First-principles data

According to r2SCAN, Zr2Pt3Zn in R-3m has a calculated density of 13.52 g/cm³, a cohesive energy Ec of 5.84 eV atom⁻¹ and a density of states at the Fermi energy of 0.57 per eV per atom.
At the HSE06 level, Hg2Ge2O5 in C2/m shows an ε_inf of 3.95, a lowest Γ-point optical vibrational wavenumber of 35 cm^-1 and a highest phonon frequency at Γ with the non-analytical term correction of 953 cm^-1.
At the r2SCAN level, Li2MoNF5 in P-1, #2 shows a calculated density of 3.10 g/cm³ and a cohesive energy Ec of 4.57 eV atom⁻¹.
At the r²SCAN+rVV10 level, ThNF in R-3m shows a calculated density of 9.28 g/cm³, an energy above the lowest-energy combination of other phases of 43 meV/atom and a cohesive energy Ec of 7.15 eV atom⁻¹.
At the r²SCAN+rVV10 level, 1T-SiTe2 in P-3m1, #164 shows a calculated density of 5.62 g/cm³, an energy above the lowest-energy combination of other phases of 122 meV/atom, a cohesive energy Ec of 3.24 eV atom⁻¹ and a density of states at the Fermi energy of 0.49 per eV per atom. In the lab, SiTe2 (CdI2 type, P-3m1) shows a density of 4.39 g/cm³ (pycnometry).
At the r2SCAN level, Cs3CuPdS4 in Cmc21 (no spin) shows a heat of formation of -0.9 eV atom⁻¹.
According to r2SCAN, Ca2Pt4CuSn in I4/mmm, #139 (spin-unpolarized) has a calculated density of 12.27 g/cm³, a cohesive energy Ec of 4.85 eV atom⁻¹ and a density of states at the Fermi energy of 0.34 per eV per atom.
According to r2SCAN, AlB2-type TaB2 in P6/mmm, #191 has a calculated density of 12.30 g/cm³, a cohesive energy Ec of 7.46 eV atom⁻¹ and a density of states at the Fermi energy of 0.31 per eV per atom. Measurements on it find a density of 12.58 g/cm³ and a cohesive energy of 502.9 kcal/mol (derived from formation enthalpy at 298 K).
According to MACE-MPA-0+D3(BJ) (machine-learned potential), CdCl2 in Ibam, #72 has a cell volume per atom of 28 A^3/atom. Measurements on CdCl2 (R-3m) find a volume of 24.94 Å³/atom (diffraction).
According to rVV10, a 2D form of ScGe2SbS5 (parallel-stacked bilayer, S on top of S) has an interlayer binding energy Eb of the two sheets of 0.242 J m⁻².
According to r²SCAN, from the optical spectrum, Ti3IrC2 in P63/mmc, #194 has a Drude plasma frequency of 3.49 eV.
At the r2SCAN level, Ga6Ge2SiS3 in I-42d shows an εs of 15.
At the PBEsol level, IrCuGa2 in P4/mmm, #123 shows a softest optical mode frequency at q = 0 (negative if unstable) of 89.60 cm^-1.
At the HSE06 level, HgHfF6 in P-6, #174 shows a calculated direct band gap of 5.83 eV.
At the isotropic Eliashberg theory in PBEsol level, pyrite-type CuSe2 shows an isotropic Eliashberg Tc of 3.0 K. As measured, it has a superconducting temperature of 2.4 K (by resistivity and specific heat, on a single crystal).
According to r²SCAN, of the electrons alone, at long wavelengths, PbTiO3 in R3m, #160 has a birefringence magnitude of 0.148 and a RI of 2.600. In experiments on PbTiO3 (tetragonal, P4mm), the refractive index is 2.75 (at 589 nm).